First-principles data

We ran r2SCAN+U on KAgNi2F6 [P4/mmm] and found that its VB1–VB2 splitting in the spin channel of the VBM is 0.00 eV. We ran r2SCAN+rVV10 on non-crystalline Si0.65B0.35O1.3N0.35 (remark: a learned potential made the glass; the cells have voids) and found that its mean Born charge of B is 2.14 e, its mean Born charge of N is -1.92 e, its mean Born charge of O is -1.67 e and its mean Born charge of Si is 3.22 e. When LaY2RhAl3Si2 [Amm2] is calculated with r2SCAN, the La 5d PDOS at E_F (states/eV/La atom) is 0.45, the La 4f PDOS at E_F (states/eV/La atom) is 0.053, the Y 4d PDOS at E_F (states/eV/Y atom) is 0.46, the Rh 4d PDOS at E_F (states/eV/Rh atom) is 0.26, the Al 3p PDOS at E_F (states/eV/Al atom) is 0.16 and the Si 3p PDOS at E_F (states/eV/Si atom) is 0.083. When FeAgO4 [I-4] (+0.8% biaxial strain in the (100) plane) is calculated with HSE06, the max. atomic spin moment m_s is 1.454 Bohr magnetons. We ran r2SCAN+rVV10 on CsAg3Hg2SnAs4Se12 [C2] (temperature: 300) and found that its highest principal lattice thermal conductivity (LTC) at 300 K from an r2SCAN phonon BTE calculation is 0.29 W/(m·K), its isotopically pure average lattice thermal conductivity at 300 K (r2SCAN, BTE) is 0.27 W/(m·K), its 4ph scattering rate Γ_4ph normalised by the total rate for heat-carrying modes at 300 K (BTE with r2SCAN force constants) is 23.0 %, its mean free path above which phonons carry half of the heat at 300 K (Boltzmann transport, r²SCAN) is 8.1 nm, its lattice contribution to the thermal conductivity along a at 300 K (Boltzmann transport, r2SCAN functional) is 0.27 W/(m·K) and its b-axis lattice thermal conductivity at 300 K from the Boltzmann transport equation with r2SCAN is 0.24 W/(m·K). We ran BLYP on neutral Ge_i in GeSi2 [Pm] (in the silicon-rich limit, using a cell of 24 atoms) (remark: doubtful: it includes the strain energy of another functional's geometry) and found that its defect formation enthalpy ΔH_f is 4.61 eV. We ran r2SCAN on HfTi7N8 [Fm-3m] (at 600 K) and found that its size of cubic forces relative to harmonic forces in per cent for classical thermal motion is 20 and its percentage share of four-phonon interactions in the scattering of heat-conducting phonons is 17. When NiCu2Al6 [Immm] is calculated with r2SCAN, the intensity reflection coefficient at 450 nm is 51 %, the intensity reflection coefficient at 550 nm is 24 %, the intensity reflection coefficient at 633 nm is 72 % and the intensity reflection coefficient at 650 nm is 79 %. When electron carriers in Ga5As2PS3 [Pmm2] is calculated with HSE06+SOC, the peak thermoelectric power factor per relaxation time at 300 K is 4.9 ×10¹⁰ W/(m K² s), the peak thermoelectric power factor per relaxation time at 600 K is 17 ×10¹⁰ W/(m K² s) and the peak thermoelectric power factor per relaxation time at 900 K is 40 ×10¹⁰ W/(m K² s). When CaCd2Zn2Te5 [R3m] is calculated with HSE06, the calculated bandgap is 1.57 eV. We ran r2SCAN+rVV10 on BaCaMnTe3 [Pnma] and found that its E_hull is 71 meV per atom, its cohesive energy E_c is 4.04 eV atom⁻¹, its crystallographic density D_x is 5.11 g cm⁻³ and its formation enthalpy with spin-orbit coupling is -1.466 eV atom⁻¹. When MnZrTe3 [P21/m] is calculated with r2SCAN+rVV10, the rms vibrational amplitude of manganese along a single axis at T = 0 K is 0.053 Å, the rms vibrational amplitude of zirconium along a single axis at T = 0 K is 0.038 Å and the rms vibrational amplitude of tellurium along a single axis at T = 0 K is 0.038 Å. When Nb3SiN [Cmcm] is calculated with r2SCAN, the heat of formation is -0.93 eV atom⁻¹. When Co3Pt [I4/mmm] is calculated with SOGGA11, the density of electronic states g(E) within roughly 0.4 eV on either side of the Fermi level is 1.274 states/eV per atom, the spin polarization near E_F is -57.46 % and the max. atomic spin moment m_s is 1.766 Bohr magnetons. When Fe2IrPt [P4/mmm] is calculated with r2SCAN+SOC, the MAE density is -12.7 MJ/m³ and the magnetocrystalline energy is -2.2 meV per magnetic atom. When Mg_Al in ordered Ga0.5Al0.5Sb [P-4m2] (under the most favorable growth conditions for the defect) is calculated with r2SCAN+rVV10 with HSE06 band edges, the formation energy E_f of the defect with charge 0 for a Fermi level at the top of the valence band is 0.90 eV and the formation energy E_f of the defect with charge -1 for a Fermi level at the top of the valence band is 0.92 eV. When Ba2AgCuS2F2 [P-4m2] is calculated with r2SCAN, the powder SHG coefficient is 0.44 pm/V, the largest nonlinear optical coefficient d with fundamental and second harmonic polarised in the same direction is 0.60 pm/V and the Miller's delta is 0.008 pm/V. We ran PBEsol on antifluorite dipotassium hexachlororhenate (uniaxial strain ∥ [001]: +1.5%) (remark: not the ground state) and found that its mean atomic volume is 26.1 Å3/atom. As measured, unstrained K2ReCl6 (Fm-3m) has a volume of 26.64 Å³/atom (diffraction). When SrMgZnAl2 [Imm2] is calculated with r2SCAN, the hyperbolic bandwidth is 0.00 eV and the absorptive part ε_2 of the interband dielectric function averaged from 800 to 2500 nm is 19. We ran r2SCAN on orthorhombic SrCuO2 (20 GPa) and found that its calculated bandgap is 0.00 eV. In experiments on SrCuO2 (Cmcm), the optical gap is 1.42 eV (roughly, for light polarised along the Cu–O chains, at 300 K, by optical absorption and photoreflectance, on a single crystal). We ran r2SCAN on Sr2CaPt4Ga3 [P-4m2] and found that its mean net atomic charge of Sr from Bader analysis is 1.43 e, its mean net atomic charge of Ca from Bader analysis is 1.30 e, its mean net atomic charge of Pt from Bader analysis is -1.28 e and its mean net atomic charge of Ga from Bader analysis is 0.32 e. We ran HSE06 on TiCrC2 [R3m] and found that its lowest Γ-point phonon frequency excluding acoustic modes (imaginary reported as negative) is 274.9 1/cm. We ran HSE06 on MnSc2O [R3m] and found that its calculated bandgap is 0.00 eV. When TlInGa2Br8 [I-4m2] is calculated with r2SCAN+rVV10, the ab-plane hole mass is 0.88 m0 and the hole effective mass along the c axis is 12 m0. When TaNbF8 [Cmmm] is calculated with r2SCAN+D3(BJ), the crystallographic density D_x is 5.375 g cm⁻³, the mean NN distance is 1.915 Å, the cell parameter a is 5.780 Å, the cell parameter along the c axis is 5.778 Å, the mean interatomic distance between niobium and its 6 nearest neighbouring atoms is 2.038 Å and the mean interatomic distance between tantalum and its 6 nearest neighbouring atoms is 1.939 Å. We ran r2SCAN on Cu2ZnSiSe2S2 [Fmm2] (remark: signs depend on the cell's orientation) and found that its ionic Pockels tensor component r42^ion is -0.31 pm/V, its ionic Pockels tensor component r23^ion is -0.09 pm/V, its ionic Pockels tensor component r51^ion is 0.68 pm/V, its ionic Pockels tensor component r33^ion is 0.11 pm/V and its ionic Pockels tensor component r13^ion is 0.28 pm/V. We ran r2SCAN on BaV2O6 [P21/c] and found that its ΔE(VB1–VB2) is 0.09 eV. We ran PBEsol on ZrAuPdAl [F-43m] and found that its lowest Γ-point phonon frequency excluding acoustic modes (imaginary reported as negative) is 72.67 1/cm. When a sheet of InSbSSe2 is calculated with r2SCAN+D3(BJ) (remark: doubtful), the ionisation energy is 5.51 eV. When a Pnma Pd3B(010) contact to Fd-3m MgAl2O4(111) is calculated with r2SCAN+rVV10 with HSE06 band edges (remark: this method failed a lab check: a barrier's change between two metals on one substrate), the n-type Schottky barrier is 4.35 eV and the p-type Schottky barrier is 2.92 eV. We ran HSE06 on Mn2V3Sb(PO4)6 [P1] and found that its calculated bandgap is 3.21 eV. We ran LDA on In2Al [C2/m] (at the lattice parameters of In2Sn) (remark: doubtful) and found that its density of electronic states g(E) within roughly 0.2 eV on either side of the Fermi level is 0.500 states/eV per atom.